First-principles data

AlAu4Ti3 (No. 139) by PBEsol+SOC → average DOS within approximately ±0.2 eV of the Fermi level 0.781 states/eV per atom, largest local spin magnetic moment μ_spin 0.630 μB, maximum on-site orbital magnetic moment (absolute value) 0.024 μB
PtRh2Mn (No. 123) by DFT-r2SCAN → net magnetization 0.00 μ_B/atom
CoPd2Pt (P4mm) by DFT-r2SCAN → Co–Pt nearest-neighbor distance 2.61 angstrom, Co–Pd nearest-neighbor distance 2.62 angstrom, shortest Pd–Pd distance 2.71 angstrom
interface between In (101) and Al-terminated Ti2AlN (0001) by r2SCAN+rVV10 → work of interfacial separation per unit area 1.45 J/m^2, metal–substrate work of adhesion Wa (not exceeding 2σ_metal) 1.03 J/m^2, wetting angle 0 deg, interfacial distance 2.50 angstrom
Ge3MoN4 (No. 26) by DFT-r2SCAN → density 6.06 g/cm^3, formation energy ΔEcp relative to the most competing phases 21 meV per atom, cohesive energy Ec 4.80 eV per atom, density of states at the Fermi energy 0.06 per eV per atom
AlZn3Tb4 (No. 229) by DFT-r2SCAN (remark: 4f moments left out) → net magnetization 0.00 μ_B/atom
WCrGaO6 (No. 102) by r2SCAN+U shifted to the HSE06 gap → static refractive index n(0) 2.29, ion-clamped dielectric constant 5.25, optical constant n at 589 nm 2.39, Δn (long-wavelength limit) 0.112, birefringence Δn at 589 nm 0.114, Abbe no. 17
Cs2RbZrCl6 (R-3m) by DFT-HSE06 → calculated smallest valence-to-conduction band separation at the same k-point 1.66 eV
BiHfSr2O6 (No. 14) by SevenNet-l3i5 (machine-learned potential) → Voigt–Reuss–Hill shear modulus 68.41 GPa, modulus of elasticity (Hill average) 174.8 GPa, isotropic Poisson ratio (VRH) 0.278, polycrystalline longitudinal sound velocity 5.508 km/s, vt (polycrystal) 3.055 km/s, Debye temperature from elastic constants 411.5 K
Cs2NpIr3O12 (R-3m) by DFT-r2SCAN → enthalpy of formation -1.55 eV per atom
YGaSi (I41md) by DFT-r2SCAN → small-sphere absorption in water over the 400–700 nm range 16 μm²/μm³, small-sphere absorption in water over the 700–1350 nm range 4.9 μm²/μm³
RuCoSrAs2 (No. 119) by DFT-r2SCAN → cell volume per atom 19.1 Å³ per atom
GaZn2Rh4Hf (No. 123) by DFT-r2SCAN → N(EF) including spin-orbit coupling 0.20 per eV per atom
Ti2ScYGe2 (No. 99) by DFT-r2SCAN → average Bader volume of Y 16.5 Å^3, average Bader volume of Sc 13.2 Å^3, average Bader volume of Ti 14.3 Å^3, average Bader volume of Ge 30.6 Å^3
Rb2Pb2Te3 (C2/c) by r2SCAN+rVV10 → bulk modulus B 22 GPa
a-Zr0.6Mg0.4O1.37N0.15 on InGaAs2 by r2SCAN with hybrid band edges (remark: a learned potential made the glass; this method failed its lab check) → electron injection barrier 2.414 eV, hole injection barrier 2.20 eV
TiAl(101) on Al-ended V2AlC(0001) (211 MAX structure) by r2SCAN+rVV10 → work of interfacial separation per unit area 3.11 J/m^2, metal–substrate work of adhesion Wa (not exceeding 2σ_metal) 3.11 J/m^2, wetting angle 58.6 deg, interfacial distance 2.35 angstrom
BaB12H12 (P31c) by DFT-r2SCAN → max. EO coefficient rij 4.48 pm/V, maximum n³r 21.4 pm/V, maximum n³r/ε with ε along the applied field 5.14 pm/V
manganese monogermanide (No. 12) by DFT-r2SCAN → slope of ln(magnetic moment) vs. ln(volume) 0.87, hydrostatic bulk modulus 70.0 GPa; vs observed: MnGe (cubic B20, P213): bulk modulus 106 GPa (powder, neutron diffraction under pressure)
U2W3Si4 (P21/c) by DFT-r2SCAN → elastic stiffness constant C46 -3.5 GPa
Ir4Ca2GeAs3 (No. 115) by DFT-r2SCAN → reflectivity for light of wavelength 450 nm 40 %, reflectivity for light of wavelength 550 nm 51 %, reflectivity for light of wavelength 633 nm 52 %, reflectivity for light of wavelength 650 nm 52 %
U3NaCs4O12 (No. 229) by DFT-r2SCAN → net magnetization 0.05 μ_B/atom
Zn3IrLa (No. 63) by DFT-r2SCAN → ωp 4.06 eV, RMS Fermi velocity 5.02 ×10⁵ m/s, product of resistivity and mean free path 16.0 ×10⁻¹⁶ Ω m², smallest intraband plasma frequency 3.49 eV, largest intraband plasma frequency 4.41 eV, ρλ along the most favorable axis 13.1 ×10⁻¹⁶ Ω m²
SrTiSiO5 (C2/c), F on O's site, site 4e at 0 0.06 0.25, in the growth that favours it most by r2SCAN with HSE06 band edges (remark: further charges may be stable; Its formation energy is below zero at every Fermi level, so either the crystal takes up this defect in bulk, or a competing phase that would limit it isn't listed) → E_f(q = +1, EF = E_VBM) -4.01 eV, E_f(q = 0, EF = E_VBM) -0.31 eV